Calculated properties

DFT-HSE06 gives Ba3WO6 in R-3 a calculated E_g of 4.46 eV.
DFT-r2SCAN predicts that MgAuO2 in Cmmm has an ε_2 at 0.5 eV excluding the intraband (Drude) term of 6.0, an ε_2 at 0.75 eV excluding the intraband (Drude) term of 4.3, an ε_2 at 1 eV excluding the intraband (Drude) term of 3.2, an ε_2 at 1.25 eV excluding the intraband (Drude) term of 1.6, an ε_2 at 1.5 eV excluding the intraband (Drude) term of 0.99 and an ε_2 at 2 eV excluding the intraband (Drude) term of 0.61.
DFT-r2SCAN gives La3Ni2S6 in I4/mmm (+1.2% biaxial strain in the (001) plane) an a-axis lattice constant of 4.694 Å, a unit-cell edge length c of 22.29 Å, a volumetric mass density of 4.911 g/cm³, a mean NN distance of 2.587 Å, a shortest Ni–neighbor distance in the first coordination shell of 2.375 Å and a distance from Ni to its farthest first-shell neighbor of 2.375 Å.
r²SCAN+rVV10 predicts that VO2(R) has a net magnetization of 0.33 Bohr magnetons per atom.
DFT-r2SCAN gives pyrochlore NaSbO3 (at a temperature of 300 K) a frequency at 50% cumulative lattice thermal conductivity of 74 cm-1 and a frequency at 90% cumulative lattice thermal conductivity of 269 cm-1.
r²SCAN+rVV10 with HSE06 band edges gives the GaAs(100)/Sr2Si(001) interface a valence band step from Sr2Si to GaAs of -0.0680 eV and a conduction band step from Sr2Si to GaAs of 0.446 eV.
r²SCAN+U+rVV10 gives CrIrBr6 in C2 a net magnetization of 0.38 Bohr magnetons per atom.
DFT-r2SCAN predicts that MgZn6Ga6 in Immm has a reflectance at 450 nm of 86 %, a reflectance at 550 nm of 86 %, a reflectance at 633 nm of 86 % and a reflectance at 650 nm of 86 %.
DFT-r2SCAN predicts that Na2CuAs in Cmcm has a largest ω_LO among the polar modes of 306 cm-1.
r²SCAN+U gives Ba2CuRuO6 in I4/mmm a net magnetization of 0.00 Bohr magnetons per atom.
r²SCAN+rVV10 predicts that GaTe in R3m (remark: without LO-TO splitting) has a highest phonon wavenumber at q = 0 (without LO–TO splitting) of 287 cm-1. In experiments on GaTe (monoclinic layered, C2/m), the highest zone-centre phonon is 280 cm⁻¹ (300 K, Raman spectroscopy).
DFT-PBEsol gives Ta2MoWSi2C6 in Cm (+2.4% biaxial strain in the (001) plane) an electronic density of states near the Fermi level (within about 0.4 eV) of 0.415 states/eV per atom, a strain energy of 14.40 meV atom⁻¹ and a direction-averaged in-plane stress σ_ip (positive for tension) of 7.652 GPa.